Calculated properties

| Compound | Symmetry | Case | observed | Theory | Remark | Result |
|---|---|---|---|---|---|---|
| CoZrGe2 | P4/nmm, no. 129 | - | - | r2SCAN+DMFT at 600 K with a fixed double counting | - | minimum of the magnetic-ion character at the VBM and at the CBM (DMFT, 0 if gapless or if the gap is set by a wide band) 0.00 %; electronic heat capacity coefficient by DMFT 5.2 mJ/(mol K²) |
| Bi2YBa2 | Ibam, no. 72 | - | - | r2SCAN+rVV10 | - | energy above the convex hull 107 meV per atom; atomisation energy per atom 3.78 eV atom⁻¹; total DOS at the Fermi energy 0.39 per eV per atom; unrenormalised electronic heat capacity coefficient 4.65 mJ/(mol K²); density 6.09 g/cc; ΔEf with SOC -0.985 eV atom⁻¹ |
| Ti5As3 | P6_3/mcm, no. 193 | - | - | PBEsol+DMFT at 600 K with a fixed double counting | - | minimum of the magnetic-ion character at the VBM and at the CBM (DMFT, 0 if gapless or if the gap is set by a wide band) 0.00 %; electronic heat capacity coefficient by DMFT 32.08 mJ/(mol K²) |
| CuS2O5 | C2/c | - | - | r2SCAN+rVV10 | - | lattice vibrational entropy at 50 K 22.4 J/(mol K); lattice vibrational entropy at 100 K 54.4 J/(mol K); lattice vibrational entropy at 200 K 114.4 J/(mol K); lattice vibrational entropy at 298 K 164.8 J/(mol K); lattice vibrational entropy at 600 K 276.8 J/(mol K); lattice vibrational entropy at 1000 K 371.2 J/(mol K) |
| Rh3Ce7 | P6_3mc, no. 186 | - | Sommerfeld coefficient 1120 mJ/(mol K²) (Th7Fe3 type, high-temperature value, above magnetic transition) | r²SCAN | - | energy above the convex hull 0.0 meV per atom; atomisation energy per atom 4.90 eV atom⁻¹; total DOS at the Fermi energy 1.74 per eV per atom; unrenormalised electronic heat capacity coefficient 41.0 mJ/(mol K²); density 7.95 g/cc |
| MnSrBaO4 | I4mm, no. 107 | - | - | r2SCAN+U | - | CV at 50 K 23.1 J/(mol K); CV at 100 K 65.8 J/(mol K); CV at 200 K 120.4 J/(mol K); CV at 298 K 144.9 J/(mol K); CV at 600 K 165.9 J/(mol K); CV at 1000 K 171.5 J/(mol K) |
| ilmenite-type magnesium metasilicate (MgSiO3) | - | - | linear thermal expansion coefficient 8.13 10⁻⁶/K (298 to 876 K, X-ray cell volumes), linear thermal expansion coefficient 10 10⁻⁶/K (ilmenite, along c, 298 to 876 K), heat capacity 77 J/(mol K) (300 K, smoothed fit to three published calorimetric data sets), standard entropy 54.013 J/(mol K) (akimotoite, 298 K); MgSiO3 (orthorhombic): Grüneisen parameter 0.926 (298 K, from measured expansion, bulk modulus and heat capacity) | PET-OMAD-S (machine-learned potential) | - | mean linear thermal expansivity at 300 K 6.785 ppm/°C; basal-plane linear expansion coefficient α⊥ at 300 K 6.211 ppm/°C; c-axis coefficient of thermal expansion (CTE) at 300 K 7.933 ppm/°C; average Grüneisen parameter at 300 K 1.311; Cp at 300 K 81.00 J/(mol K); third-law entropy at 298.15 K 55.35 J/(mol K) |
| La2Ni3P4 | P-4m2 | - | - | r²SCAN | - | energy above the convex hull 20 meV per atom; atomisation energy per atom 5.03 eV atom⁻¹; total DOS at the Fermi energy 0.39 per eV per atom; unrenormalised electronic heat capacity coefficient 8.28 mJ/(mol K²); density 6.40 g/cc |
| In2Pd8As | Immm, no. 71 | - | - | r²SCAN | - | energy above the convex hull 70 meV per atom; atomisation energy per atom 4.13 eV atom⁻¹; total DOS at the Fermi energy 0.41 per eV per atom; unrenormalised electronic heat capacity coefficient 10.7 mJ/(mol K²); density 10.74 g/cc |
| Cd2OTe | I-42d, no. 122 | - | - | r²SCAN | - | CV at 50 K 41.6 J/(mol K); CV at 100 K 65.2 J/(mol K); CV at 200 K 84.8 J/(mol K); CV at 298 K 92.0 J/(mol K); CV at 600 K 97.6 J/(mol K); CV at 1000 K 98.8 J/(mol K) |
| CaPtIn2 | Cmcm | - | - | r²SCAN | - | energy above the convex hull 0.0 meV per atom; atomisation energy per atom 3.97 eV atom⁻¹; total DOS at the Fermi energy 0.40 per eV per atom; unrenormalised electronic heat capacity coefficient 3.76 mJ/(mol K²); density 8.51 g/cc; ΔEf with SOC -0.811 eV atom⁻¹ |
| Tl6Sc5 | Immm, no. 71 | - | - | r²SCAN | - | energy above the convex hull 41 meV per atom; atomisation energy per atom 3.25 eV atom⁻¹; total DOS at the Fermi energy 0.51 per eV per atom; unrenormalised electronic heat capacity coefficient 13.2 mJ/(mol K²); density 8.99 g/cc; ΔEf with SOC -0.334 eV atom⁻¹ |
| Bi2MoTi4 | I4/mcm, no. 140 | - | - | r²SCAN | - | energy above the convex hull 74 meV per atom; atomisation energy per atom 4.29 eV atom⁻¹; total DOS at the Fermi energy 0.64 per eV per atom; unrenormalised electronic heat capacity coefficient 10.57 mJ/(mol K²); density 8.01 g/cc; ΔEf with SOC -0.133 eV atom⁻¹ |
| Ni3La7 | P6_3mc, no. 186 | - | Sommerfeld coefficient 44 mJ/(mol K²) | r²SCAN | - | superconducting pairing gap 0.97 meV; relative variation of the superconducting energy gap Δ 15 %; London penetration depth λL 160 nm; coherence length ξ 19 nm; phonon-enhanced Sommerfeld coefficient 46 mJ/(K² mol of formula units); electronic density of states N(EF) for both spin directions 0.90 per eV per atom |
| a-Zn26.3W8.1Ga6.1O59.6 | - | - | - | r2SCAN+rVV10 | a learned potential made the glass | vibrational entropy at 300 K 2.75 k_B per atom; energy of zero-point motion 65.0 meV per atom |
| Tl2Eu | P6_3/mmc, no. 194 | - | - | r²SCAN | - | CV at 50 K 53.4 J/(mol K); CV at 100 K 68.1 J/(mol K); CV at 200 K 73.2 J/(mol K); CV at 298 K 74.1 J/(mol K); CV at 600 K 74.7 J/(mol K); CV at 1000 K 74.7 J/(mol K) |
| BaAgAs | P-6m2, no. 187 | - | - | PET-OMAD-S (machine-learned potential) | - | minimum optical phonon frequency ω_min at the Γ point (imaginary modes negative) 71.47 cm⁻¹; mean linear thermal expansivity at 300 K 16.93 ppm/°C; basal-plane linear expansion coefficient α⊥ at 300 K 11.17 ppm/°C; c-axis coefficient of thermal expansion (CTE) at 300 K 28.44 ppm/°C; average Grüneisen parameter at 300 K 1.605; Cp at 300 K 74.91 J/(mol K) |
| MgZr2C | R-3m | - | - | r²SCAN | - | energy above the convex hull 0.0 meV per atom; atomisation energy per atom 5.74 eV atom⁻¹; total DOS at the Fermi energy 0.36 per eV per atom; unrenormalised electronic heat capacity coefficient 3.36 mJ/(mol K²); density 4.81 g/cc |
| ilmenite-type lithium tantalate (LiTaO3) | R-3, no. 148 | - | LiTaO3 (hexagonal, R3c): standard entropy 90 J/(mol K) (298 K) | r²SCAN | - | lattice vibrational entropy at 50 K 7.0 J/(mol K); lattice vibrational entropy at 100 K 24.0 J/(mol K); lattice vibrational entropy at 200 K 63.0 J/(mol K); lattice vibrational entropy at 298 K 96.5 J/(mol K); lattice vibrational entropy at 600 K 171.0 J/(mol K); lattice vibrational entropy at 1000 K 231.5 J/(mol K) |
| Hf3Si2 | P4/mbm, no. 127 | - | - | r²SCAN | - | lattice vibrational entropy at 50 K 13.0 J/(mol K); lattice vibrational entropy at 100 K 47.0 J/(mol K); lattice vibrational entropy at 200 K 106.5 J/(mol K); lattice vibrational entropy at 298 K 149.5 J/(mol K); lattice vibrational entropy at 600 K 232.5 J/(mol K); lattice vibrational entropy at 1000 K 295.0 J/(mol K) |
| WMo2B2 | P4/mbm, no. 127 | - | - | PBEsol+DMFT | - | Sommerfeld coefficient 5.640 mJ/(mol K²) |
| CaRhPdAl5 | Imm2 | - | - | r²SCAN | - | energy above the convex hull 77 meV per atom; atomisation energy per atom 4.38 eV atom⁻¹; total DOS at the Fermi energy 0.43 per eV per atom; unrenormalised electronic heat capacity coefficient 8.00 mJ/(mol K²); density 4.43 g/cc |
| CH3KN2O | Pbca | - | - | r2SCAN+rVV10 | - | CV at 50 K 24.8 J/(mol K); CV at 100 K 52.0 J/(mol K); CV at 200 K 76.8 J/(mol K); CV at 298 K 96.0 J/(mol K); CV at 600 K 136.0 J/(mol K); CV at 1000 K 161.6 J/(mol K) |
| Mg4Zn3In | P4/mmm | - | - | r²SCAN | - | energy above the convex hull 84 meV per atom; atomisation energy per atom 1.77 eV atom⁻¹; total DOS at the Fermi energy 0.35 per eV per atom; unrenormalised electronic heat capacity coefficient 6.56 mJ/(mol K²); density 4.51 g/cc |
| GaCaSr3 | P4_2/mnm, no. 136 | - | - | r²SCAN | - | energy above the convex hull 44 meV per atom; atomisation energy per atom 2.24 eV atom⁻¹; total DOS at the Fermi energy 0.81 per eV per atom; unrenormalised electronic heat capacity coefficient 9.60 mJ/(mol K²); density 2.86 g/cc |
| Fe2PdPtTe8 | C2/m | +1% biaxial strain in the (001) plane | - | PBEsol+DMFT | - | Sommerfeld coefficient 50.87 mJ/(mol K²) |
| SnRhTcTi | F-43m, no. 216 | - | - | r²SCAN | - | energy above the convex hull 0.0 meV per atom; atomisation energy per atom 5.54 eV atom⁻¹; total DOS at the Fermi energy 0.03 per eV per atom; unrenormalised electronic heat capacity coefficient 0.24 mJ/(mol K²); density 9.80 g/cc; ΔEf with SOC -0.625 eV atom⁻¹ |
| Al3PdNi2 | P4/mmm, no. 123 | - | - | r²SCAN | - | energy above the convex hull 22 meV per atom; atomisation energy per atom 4.77 eV atom⁻¹; total DOS at the Fermi energy 0.35 per eV per atom; unrenormalised electronic heat capacity coefficient 5.04 mJ/(mol K²); density 6.71 g/cc |
| Mg8Pd2Ag | Cm | - | - | r²SCAN | - | energy above the convex hull 34 meV per atom; atomisation energy per atom 2.57 eV atom⁻¹; total DOS at the Fermi energy 0.33 per eV per atom; unrenormalised electronic heat capacity coefficient 8.7 mJ/(mol K²); density 4.07 g/cc |
| BiInSe2 | R-3m | - | - | r2SCAN+rVV10 | - | energy above the convex hull 90 meV per atom; atomisation energy per atom 3.08 eV atom⁻¹; total DOS at the Fermi energy 0.03 per eV per atom; unrenormalised electronic heat capacity coefficient 0.24 mJ/(mol K²); density 7.13 g/cc; ΔEf with SOC -0.392 eV atom⁻¹ |
| TaV2Ge6 | C222, no. 21 | - | - | PBEsol+DMFT | - | Sommerfeld coefficient 18.414 mJ/(mol K²) |
| Al2ZnAu4Ca | R-3m, no. 166 | - | - | r²SCAN | - | energy above the convex hull 93 meV per atom; atomisation energy per atom 3.53 eV atom⁻¹; total DOS at the Fermi energy 0.30 per eV per atom; unrenormalised electronic heat capacity coefficient 5.68 mJ/(mol K²); density 10.51 g/cc; ΔEf with SOC -0.488 eV atom⁻¹ |